DFT results

Compound	Space group	Case	experiment	Theory	Remark	Result
Al4CO4 (aluminum tetraoxycarbide)	Cmc21	-	-	DFT (r2SCAN)	-	electron effective mass 0.40 electron masses
Rb2BeTe2	Ibam	-	-	DFT (r2SCAN)	-	density 3.97 g/cm³; energy above competing phases -60 meV/atom; cohesive energy 2.94 eV/atom
GaAlBAs3	P3m1	(11-20)-plane biaxial strain: +3%	-	DFT (LDA)	-	energy relative to the unstrained cell 20.32 meV/atom; mean in-plane stress, positive in tension 5.316 GPa
ordered Mg0.5Zn0.5O	R-3m	ε_[1-100] = +1.6%, uniaxial	-	rigid-ion Morse (force field)	-	lowest optical phonon at the zone centre (negative if imaginary) 182.4 cm⁻¹
Ruddlesden-Popper Sr3Mo2O7	I4/mmm	-	-	DFT-PBE	-	bulk modulus 149 GPa
CrB-type CaSi	Cmcm	-	-	DFT (r2SCAN)	-	phonon-limited resistivity at 300 K along the best direction in r2SCAN 23.69 μΩ cm; ratio of the highest to the lowest resistivity by direction in r2SCAN 2.89; phonon-limited resistivity at 77 K by Ziman's formula in r2SCAN 3.75 μΩ cm; rise of the phonon-limited resistivity with temperature at 300 K in r2SCAN 0.392 % per K; Drude lifetime of the electrons at 300 K 18.1 fs; plasma energy in r2SCAN 2.71 eV
ordered SrZr0.5Ti0.5O3	Pmm2	-	-	DFT-PBEsol	-	formation energy -3.31 eV per atom
rocksalt lanthanum monotelluride	Fm-3m	(111)-plane biaxial strain: -3%	unstrained LaTe (NaCl type, Fm-3m): resistivity 50 μΩ cm	DFT (r2SCAN)	-	resistivity from phonons at 300 K (in the basal plane) 25.29 μΩ cm; resistivity from phonons at 300 K (along c) 24.87 μΩ cm; electron-phonon coupling constant λ 0.401; electrons' mean free path at 300 K 6.029 nm
zincblende boron phosphide	F-43m	-	volume 11.77 Å³/atom (diffraction)	DFT-PBE	-	volume 11.7 Å³ per atom
ordered Cd0.75Zn0.25S	P-4m2	-	-	DFT-PBEsol	-	bulk modulus 65 GPa
Li5O(OH)3	Ama2	-	-	DFT (r2SCAN)	-	formation energy -1.70 eV per atom
ordered Ga0.6Al0.4As	I-4m2	-	-	DFT (r2SCAN)	-	volume 22.8 Å³ per atom
ScGaN2	R-3m	-	-	hybrid DFT (HSE06)	-	calculated smallest direct gap 4.253 eV
CsAgBr2	Cmcm	-	volume 33.86 Å³/atom (diffraction)	optB86b-vdW	-	volume 33.2 Å³ per atom
KV(SO4)2	R-3	-	-	r2SCAN+U	-	density 2.97 g/cm³
CsPbF3 (cesium lead trifluoride)	Pna21	-	-	DFT (r2SCAN)	-	formation energy -2.70 eV per atom
hexagonal iron germanide	-	transition: Néel	Néel temperature 412 K (B35)	PBE force theorem, Monte Carlo	-	Néel temperature by the force theorem 416 K
RbCrF4	C2/c	-	-	r2SCAN+U	-	density 4.00 g/cm³
BaFe2O4 (barium monoferrite)	P31m	-	BaFe2O4 (hexagonal, P63/mmc): density 4.78 g/cm³ (298 K, X-ray)	r2SCAN+U	-	density 4.69 g/cm³; energy above competing phases 14 meV/atom
InTaS3I	Pca21	-	-	r2SCAN+rVV10	-	density 5.16 g/cm³; energy above competing phases 47 meV/atom; cohesive energy 4.52 eV/atom; states at Fermi level 0.30 per eV per atom
Zr4Cu3	R-3m	-	-	DFT (r2SCAN)	-	magnetic moment 0.30 μB per atom
ordered WHfS1.5Te2.5	Pm	-	-	r2SCAN+rVV10	-	calculated band gap 0.00 eV
AlBAs2	R3m	+0.8% biaxial strain in the (0001) plane	-	DFT-PBEsol	-	bulk modulus 86 GPa
Ca3Tl2Cd	P-3m1	-	-	DFT (LDA)	-	formation energy -0.53 eV per atom
TaS2 (tantalum(IV) sulfide)	P63/mmc	treated as non-magnetic	TaS2 (P63/mmc): volume 19.18 Å³/atom (diffraction)	DFT (r2SCAN)	-	volume 20.4 Å³ per atom
CsCl-type MgPd	-	-	-	DFT-PBE	-	density 6.70 g/cm³; energy above competing phases -130 meV/atom; cohesive energy 3.33 eV/atom; states at Fermi level 0.43 per eV per atom
ordered Ba0.5Sr0.5Be2P2	P4/mmm	-	-	DFT (r2SCAN)	-	density 3.66 g/cm³; energy above competing phases 2 meV/atom; cohesive energy 4.10 eV/atom
FeAg3	Pm-3m	-	-	DFT-PBE	not the ground state; doubtful: it includes the strain energy of another functional's geometry	energy of mixing from Ag and Fe in the Fm-3m structure 292.8 meV/atom
BiSbSeTe2	-	atomically thin sheet, bilayer, 0° twist, Te atop Sb	-	PBE+D3(BJ)	-	binding energy of the two layers 0.382 J/m²
Rb2PdTe2	Immm	-	-	derived from perturbation theory for the dielectric response (r2SCAN)	-	largest principal refractive index 3.21; mean Born charge of Pd 0.35 e
KNa2SbS4	I-42m	-	-	r2SCAN+rVV10	-	density 2.86 g/cm³; cohesive energy 3.28 eV/atom
TiTaW2	P4/mmm	-	-	EAM (force field)	without LO-TO splitting	highest zone-center phonon 273 cm⁻¹